ZrWGe2Si2 (C2/m) by PET-OMAD-S (machine-learned potential) => K0 144 GPa
orthorhombic ZrCaO3 by r2SCAN+rVV10 => K0 167 GPa [lab value: bulk modulus 154 GPa (GdFeO3-type perovskite, isothermal, from high-pressure compression)]
brizziite (NaSbO3) by r²SCAN => K0 85 GPa
cubic TaAgO3 by HSE06 => K0 228 GPa
Pd2La2O7 (Fd-3m, #227) by PET-MAD-S 1.6 (machine-learned potential) => K0 177 GPa
Th2Tc2C3 (C2/m) by r²SCAN => K0 164 GPa
GaAgSe2 (P-4m2, #115) by GGA-PBEsol => K0 60 GPa [lab value: GaAgSe2 (chalcopyrite, I-42d): bulk modulus 54.8 GPa]
Ge2VF8 (P-1, #2) by r2SCAN+U+rVV10 => K0 16 GPa
Bi2S3 (R-3m) by r2SCAN+rVV10 => K0 35 GPa [lab value: Bi2S3 (Pnma): bulk modulus 36.6 GPa]
TaGaBa2O6 (Fm-3m, #225) by GGA-PBEsol => K0 169 GPa
Zn7CaBa8As8F8 (I-4m2, #119) by GGA-PBEsol => K0 52 GPa
In5CuPtBa (Imm2, #44) by r²SCAN => K0 62 GPa
AgPt4Sr2Si3 (P-4m2, #115) by r²SCAN => K0 123 GPa
AlAuPt (Cmme, #67), superlattice with a 2 + 2 repeat by HSE06 => K0 168 GPa
Au2GaSn2 (Cmc21) by PET-OMat-S (machine-learned potential) => K0 55 GPa
Ca3Te2S (P-3m1, #164) by r2SCAN+rVV10 => K0 47 GPa
AlMg2B6 (Pbam, #55) by r²SCAN => K0 168 GPa
SnAu4Cu4 (I4/m, #87) by r²SCAN => K0 121 GPa
Cd2SiO4 (Fddd) by r2SCAN+D3, Reuss's bound, as under hydrostatic pressure => K0 127 GPa [lab value: bulk modulus 119.2 GPa (single crystal, 298 K, single-crystal X-ray diffraction in a diamond-anvil cell to 9.51 GPa)]
Ta6NiPt3 (Amm2) by EAM (force field) => K0 176 GPa
ScAuSr2O6 (Fm-3m, #225) by r²SCAN => K0 158 GPa
Pd9VMg2 (P4/mmm, #123) by r²SCAN => K0 155 GPa
CaLaNi4Sn2 (P-6m2) by r²SCAN => K0 74 GPa
Co2MgAgF8 (Amm2, #38) by r2SCAN+U => K0 106 GPa